We ran r2SCAN meta-GGA on Pd2NiAl in Fm-3m, no. 225 and found that its palladium 4d density of states at the Fermi energy per eV per palladium atom is 0.31, its nickel 3d density of states at the Fermi energy per eV per nickel atom is 1.06 and its aluminum 3p density of states at the Fermi energy per eV per aluminum atom is 0.38.
We ran r²SCAN+rVV10 on a neutral zinc vacancy in ZnAl2Te4 in I-4, no. 82 (Zn-rich) and found that its formation energy before geometry optimization is 2.76 eV and its change in net magnetic moment is 1.8 Bohr magnetons.
We ran rev-vdW-DF2 on ZrTi2Te6 in P-31m, no. 162 and found that its density of electronic states g(E) within roughly 0.2 eV on either side of the Fermi level is 0.468 states/eV per atom.
When SrW2O6 in C2/m (start: r²SCAN) is calculated with G0W0@r²SCAN, the smallest vertical quasi-particle gap at the G₀W₀ level with an r²SCAN reference is 3.15 eV and the ΔEg (direct minus fundamental, G0W0 from r²SCAN) is 0.09 eV.
When the (010) surface of Hf3WC4 in C2/m (8.0 Å film) is calculated with HSE06 hybrid DFT, the theoretical E_gap is 0.0 eV.
When Ti on Sr's site in SrTiO3 in P4mm (in the growth that favours it most) is calculated with r²SCAN with HSE06 band edges (remark: further charges may be stable; By its imaginary polar vibration the perfect crystal would distort at 0 K, and these numbers are for the undistorted form), the formation energy at the VBM for charge state +2 is -4.37 eV and the formation energy at the VBM for charge state +1 is -1.77 eV.
As measured, NiNb2O6 (columbite, orthorhombic, Pbcn) has a highest zone-centre phonon of 882 cm⁻¹ (powder, 300 K, micro-Raman). When NiNb2O6 in P42/mnm is calculated with r²SCAN+U (remark: has imaginary modes; without LO-TO splitting), the highest Γ-point phonon frequency is 857 cm-1.
When CuAl2-type Ta2Ni is calculated with r2SCAN meta-GGA, the plasma energy is 3.94 eV, the rms electron group velocity at EF is 3.32 ×10⁵ m/s, the product of resistivity and mean free path is 11.1 ×10⁻¹⁶ Ω m², the plasma frequency along the direction where it is lowest is 3.69 eV, the maximum plasma frequency is 4.41 eV and the ρλ along the most favorable axis is 9.09 ×10⁻¹⁶ Ω m².
We ran r2SCAN meta-GGA on ordered Hf0.25Zr0.75W2 in R3m, no. 160 and found that its colour parameter L* is 81, its CIELAB a* is -1, its b* coordinate in CIELAB colour space is -1 and its chroma C* is 1.
We ran r²SCAN + SOC on holes in the valence band of ordered Mg0.5Hg0.5Te in I-42d, no. 122 and found that its S (300 K, doping 1e+18 cm⁻³) is 494 uV/K, its S (300 K, doping 1e+19 cm⁻³) is 299 uV/K, its S (300 K, doping 1e+20 cm⁻³) is 126 uV/K and its S (300 K, doping 1e+21 cm⁻³) is 37 uV/K.
We ran r²SCAN+rVV10 on HgCN2 in P21/c (-2.4% uniaxial strain along [001]) and found that its distance from N to its farthest first-shell neighbor is 1.280 Å and its average Poisson strain is 0.580 %.
When CoN in F-43m, no. 216 is calculated with r2SCAN meta-GGA, the E_f is 0.1 eV/atom.
We ran r2SCAN meta-GGA on Ti4In2BN in P-3m1 and found that its product of resistivity and electron mean free path along the least favourable axis is 45.7 ×10⁻¹⁶ Ω m².
When a neutral Cu vacancy in lautite (CuAsS) in Pnma (Cu-rich) is calculated with r2SCAN meta-GGA, the defect formation energy is 0.4 eV.
When CsClF6 in R-3, no. 148 is calculated with DFT (PBEsol), the lowest photon energy hν with α ≥ 10 μm⁻¹ is 3.358 eV, the reflectance (589 nm) is 11.49 %, the real part of the complex refractive index at 589 nm is 2.026 and the imaginary part of the refractive index at 589 nm is 0.000.
We ran r²SCAN+rVV10 on amorphous Hf62Zr16Al11La11 oxide (remark: a learned potential made the glass) and found that its mass density is 7.851 g/cm³, its Young modulus is 132.262 GPa, its average cation CN is 6.312, its mean bond length is 2.141 Å and its energy of formation is -3.675 eV/atom.
We ran HSE06 + SOC on monoclinic GaTe in C2/m and found that its undoped Seebeck coefficient at 900 K in the density-of-states scattering model is -42 uV/K.
When Co3Ir in P-1, no. 2 is calculated with r2SCAN meta-GGA, the ρ is 13.01 g/cm³, the energy of cohesion is 5.29 eV/atom and the DOS at the Fermi level is 0.87 per eV per atom.
We ran DFT (PBEsol) on Ta3Fe3BiSb2 in P3m1, no. 156 and found that its shear modulus is 87 GPa and its Young modulus is 226 GPa.
We ran HSE06 hybrid DFT on a native tantalum interstitial in GeTa2O6 in Cc, no. 9 (remark: further charges may be stable) and found that its transition level ε(3+/5+) measured from the VBM is 2.05 eV, its transition level ε(3+/5+) measured down from the CBM is 1.24 eV, its transition level ε(2+/3+) measured from the VBM is 2.40 eV, its transition level ε(2+/3+) measured down from the CBM is 0.90 eV, its transition level ε(+/2+) measured from the VBM is 2.72 eV and its transition level ε(+/2+) measured down from the CBM is 0.58 eV.
We ran HSE06 + SOC on holes in Ge2TeSe in Pmc21 and found that its maximum PF/τ at 300 K with a Seebeck coefficient of at least 100 μV/K in magnitude is 23 ×10¹⁰ W/(m K² s).
We ran r²SCAN+U on MnP4O11 in P2_1/c, no. 14 and found that its ⟨V_Bader⟩(Mn) is 9.9 Å^3, its ⟨V_Bader⟩(P) is 2.9 Å^3 and its ⟨V_Bader⟩(O) is 16.8 Å^3.
We ran r²SCAN + SOC on Sb2Se2S in R-3m, no. 166 (remark: The undoped crystal's own electrons and holes change the coefficient by 10 μV/K or more up to 10¹⁸ per cm³ at 300 K, up to 10¹⁹ at 600 K and up to 10²⁰ at 900 K, and the second set's often at heavier doping and lower temperature too. Those values hang on the gap, and on giving electrons and holes the same relaxation time. r2SCAN usually makes a gap too narrow. HSE06 gives these bands a gap of 0.18 eV) and found that its Seebeck coefficient along a at zero doping and T = 300 K is -55 uV/K, its Sc (undoped, 600 K) is 77 uV/K and its Sc (undoped, 900 K) is 145 uV/K.
When La6Ge2RuS14 in P3, no. 143 is calculated with r2SCAN meta-GGA, the average volume per atom is 23 A^3/atom.